First-principles data

crystal, symmetry, system, method, remark, result, measured
Br2H3Lu2, "R-3m, No. 166", -, r2SCAN+rVV10, -, volume 15.7 Å³ per atom, -
Ca2ClFeO3, "P4/nmm, No. 129", "nanosheet, 1 layer thick", PBE+D3(BJ), -, cleavage energy 0.48 J/m², -
monoclinic GaInO3, -, -, HSE06, -, theoretical band gap 3.45 eV, "band gap = 3.3 eV (β-Ga2O3 type, approximate)"
kaolinite Al2H4O9Si2, -, -, HSE06, -, theoretical band gap 7.07 eV, -
IrCu2, I4/mmm, -, r²SCAN, -, "resistivity times mean free path, ρλ (in the basal plane) 5.322 10⁻¹⁶ Ω m²; resistivity times mean free path, ρλ (along c) 18.17 10⁻¹⁶ Ω m²", -
F13K5Th2, "C2/m, No. 12", -, r²SCAN, -, net magnetic moment 0.00 μB per atom, -
GeMgO2, "R-3m, No. 166", -, GGA-PBEsol, -, volume 11.3 Å³ per atom, -
CsNi2Se3, "R-3m, No. 166", -, HSE06, -, theoretical band gap 1.01 eV, -
BN (boron nitride), "F-43m, No. 216", "(111)-plane biaxial strain: +2%, cell clamped out of plane", HSE06@PBE, -, theoretical smallest direct gap 10.21 eV, "BN (hexagonal (layered), P63/mmc): smallest direct gap = 6.42 eV (film, 300 K, photocurrent excitation spectroscopy)"
rock-salt BaTe, Fm-3m, -, WC, -, hole mass (harmonic mean over directions) 0.370 m_e, -
AlN2Ti, "I-42d, No. 122", -, GGA-PBEsol, without LO-TO splitting, highest zone-center phonon frequency 644 cm⁻¹, -
AlAs3Ga2, "I-4m2, No. 119", cell parameters taken from Ga2AlP3, PET-OMat-S (machine-learned potential), -, lowest optical phonon at the zone centre (negative if imaginary) 54.96 cm⁻¹, -
wurtzite AlN, P63mc, -1% uniaxial strain along [0001], MEAM (force field), -, "energy relative to the unstrained cell 0.776 meV/atom; uniaxial stress, positive in tension -2.336 GPa", -
Co3Hf3Sb4, "I-43d, No. 220", element: Sb, "a learned potential, harmonic, on a structure that the potential relaxed and DFT didn't", -, "lowest optical phonon at Γ (negative if imaginary) by a learned potential -45 cm⁻¹; highest phonon at Γ without the LO shift by a learned potential 289 cm⁻¹; lowest phonon among the waves that double the cell (negative if imaginary) by a learned potential -28 cm⁻¹; most imaginary phonon (negative, or 0 if there is none) by a learned potential -45 cm⁻¹; top of the phonon spectrum by a learned potential 289 cm⁻¹", -
elpasolite F6NaRb2Sc, -, -, r²SCAN, -, static dielectric constant 7.2, -
Cs3NiO2(O2)2, P-1, -, r2SCAN+U, -, density 4.08 g/cm³, -
PdO2 (palladium dioxide), "P42/mnm, No. 136", NM calculation, r2SCAN+rVV10, -, volume 10.6 Å³ per atom, -
IrO8Ru3, "Cmmm, No. 65", "(010)-plane biaxial strain: +2%, cell clamped out of plane", r²SCAN, -, "density of states within about 0.4 eV of the Fermi level 0.513 states/eV per atom; energy relative to the unstrained cell 18.29 meV/atom; mean in-plane stress, positive in tension 13.79 GPa", -
Ir3Pt, "Pm-3m, No. 221", -, GGA-PBE, doubtful: it includes the strain energy of another functional's geometry, energy of mixing from Pt and Ir in the Fm-3m structure 95.44 meV/atom, -
Sc2O3 (scandium oxide), "C2/m, No. 12", -2.4% uniaxial strain parallel to [001], PET-OMat-S (machine-learned potential), -, "energy relative to the unstrained cell 4.437 meV/atom; uniaxial stress, positive in tension -4.798 GPa", -
CCl2Lu2, "R-3m, No. 166", -, r2SCAN+D4, -, "lowest optical vibration at Γ 91 cm⁻¹; highest vibration at Γ, with the longitudinal shift 588 cm⁻¹; mean frequency of the polar vibrations 175 cm⁻¹", -
chalcopyrite AlAs2In, -, -, HSE06, -, formation energy -0.48 eV per atom, -
Cl5CsLi3Na, "Pmc21, No. 26", -, "r2SCAN, of the electrons alone, at long wavelengths", -, refractive index 1.561; birefringence 0.017, -
TiMoN2O2, C2/m, -, GGA-PBEsol, -, static dielectric constant 65.5, -
LiRuSnZr, "F-43m, No. 216", -, r²SCAN, -, density 7.84 g/cm³; energy above competing phases 70 meV/atom; cohesive energy 4.73 eV/atom; states at Fermi level 1.21 per eV per atom, -
MnZn, "I4122, No. 98", -, r²SCAN, -, formation energy -0.03 eV per atom, -
LiMnO2 (lithium manganese(III) oxide), "Pnma, No. 62", -, r2SCAN+U+rVV10, -, theoretical least direct gap 2.01 eV, -
BaTl3, P63/mmc, -, GGA-PBEsol, -, coherence length without defects 223 nm; product of λ and the phonons' mean square energy 31 meV²; spread of the superconducting gap over the Fermi surface 23 %; London penetration depth without defects 65 nm; logarithmic mean energy of the phonons that couple 4.8 meV, -
AsS2Tl, "Cc, No. 9", -, r2SCAN+rVV10, -, density 5.43 g/cm³; energy above competing phases 20 meV/atom; cohesive energy 3.20 eV/atom, "AsS2Tl (lorandite, P21/c): density = 5.53 g/cm³ (calculated from cell, X-ray)"
alpha-mercury sulfide, -, -, HSE06, -, theoretical band gap 2.21 eV, band gap = 2.1 eV (red form)
TiCl3 (titanium trichloride), "C2/m, No. 12", -, r2SCAN+rVV10, -, exfoliation energy 12.1 meV/Å²; exfoliation energy without the dispersion term 2.1 meV/Å², -
CaSb2Zn2, "P-3m1, No. 164", "(0001)-plane biaxial strain: -1.5%, cell clamped out of plane", r2SCAN+D4, -, "energy relative to the unstrained cell 5.130 meV/atom; mean in-plane stress, positive in tension -2.252 GPa", -